HSE06 predicts that C6H18CoHgN4S5Sb2 (P-1) has a calculated minimum direct energy gap of 2.79 eV and a calculated band gap with SOC of 2.76 eV.

HSE06 predicts that beryllium silicon nitride (BeSiN₂) (Pmc2₁) has a calculated minimum direct energy gap of 7.02 eV, a density ρ of 3.28 g/cm^3 and an E_hull (compound itself excluded from the hull) of -137 meV/atom. When BeSiN2 (wurtzite, P63mc) is measured, the density is 3.24 g/cm³ (X-ray density).

HSE06 predicts that Rb₂Li₃AlO₄ (Ibam) has a calculated minimum direct energy gap of 5.89 eV and a calculated band gap with SOC of 5.73 eV.

HSE06 predicts that ErTmW2N6 (C2/c) (remark: 4f levels left out) has a calculated minimum direct energy gap of 3.46 eV, a calculated band gap with SOC of 3.27 eV and a calculated SOC-corrected minimum direct gap of 3.42 eV.

HSE06 predicts that tetracarbonyldichloroosmium(II) (OsC₄O₄Cl₂) (C2/c) has a calculated minimum direct energy gap of 4.22 eV, a calculated band gap with SOC of 4.13 eV and a calculated SOC-corrected minimum direct gap of 4.13 eV.

r²SCAN+U gives Mn₂VO₄ (Cm) a calculated minimum direct energy gap of 0.33 eV.

HSE06 gives RhBO₃ (R3̄c) a calculated minimum direct energy gap of 3.23 eV and a calculated band gap with SOC of 3.13 eV.

HSE06 gives K6AuBr5 (C2/m) a calculated minimum direct energy gap of 4.65 eV, a calculated band gap with SOC of 4.53 eV and a calculated SOC-corrected minimum direct gap of 4.55 eV.

G0W0@r²SCAN gives samarium scandium oxide (SmScO₃) (Pnma) (r²SCAN-relaxed geometry) (remark: 4f levels left out) a calculated minimum direct energy gap of 7.01 eV. In the lab, SmScO3 (Pnma) shows a band gap of 5.55 eV (film, ellipsometry).

HSE06 predicts that Cs2MnH6 (P63mc) has a calculated minimum direct energy gap of 4.41 eV.

HSE06 predicts that C6H4N2O2S3 (P21/c) has a calculated minimum direct energy gap of 4.16 eV and a calculated band gap with SOC of 4.10 eV.

r2SCAN gives Pb(OH)At (Pnma) a calculated minimum direct energy gap of 2.65 eV, a calculated band gap with SOC of 1.65 eV and a calculated SOC-corrected minimum direct gap of 1.73 eV.

HSE06 gives Ag₂Ga₂TeS₃ (C2) a calculated minimum direct energy gap of 1.91 eV, a calculated band gap with SOC of 1.87 eV and a calculated SOC-corrected minimum direct gap of 1.87 eV.

G0W0@r²SCAN gives Na2In2GeSe6 (Cc) (on the r2SCAN+rVV10 structure) a calculated minimum direct energy gap of 3.04 eV. Experimentally, Na2In2GeSe6 (Cc) has a band gap of 2.47 eV (monoclinic).

HSE06 gives Ba2LaPuO6 (P21/c) a calculated minimum direct energy gap of 3.24 eV.

r2SCAN gives Ca2Y3Si3O13 (P63/m) a calculated minimum direct energy gap of 0.37 eV.

HSE06 gives KTl₂AsBr₆ (R3̄) a calculated minimum direct energy gap of 3.86 eV, a calculated band gap with SOC of 3.51 eV and a calculated SOC-corrected minimum direct gap of 3.75 eV.

HSE06 predicts that CsCdInF₆ (Imma) has a calculated minimum direct energy gap of 5.41 eV and a calculated band gap with SOC of 5.41 eV.

HSE06 gives CuMg3O4 (Cmmm) a calculated minimum direct energy gap of 3.10 eV.

HSE06 predicts that Na₃LiI₄ (Cmmm) has a calculated minimum direct energy gap of 4.85 eV, a calculated band gap with SOC of 4.49 eV and a calculated SOC-corrected minimum direct gap of 4.49 eV.

r2SCAN gives Na4P4O12·4H2O (P-1) a calculated minimum direct energy gap of 6.03 eV.

HSE06 gives Na₂Pb(OH)₆ (R3̄) a calculated minimum direct energy gap of 4.16 eV.

HSE06 gives Np₂O₃Cl₄ (P1̄) a calculated minimum direct energy gap of 2.53 eV.

HSE06 gives CuTaSe₂ (P6₃mc) a calculated minimum direct energy gap of 1.55 eV.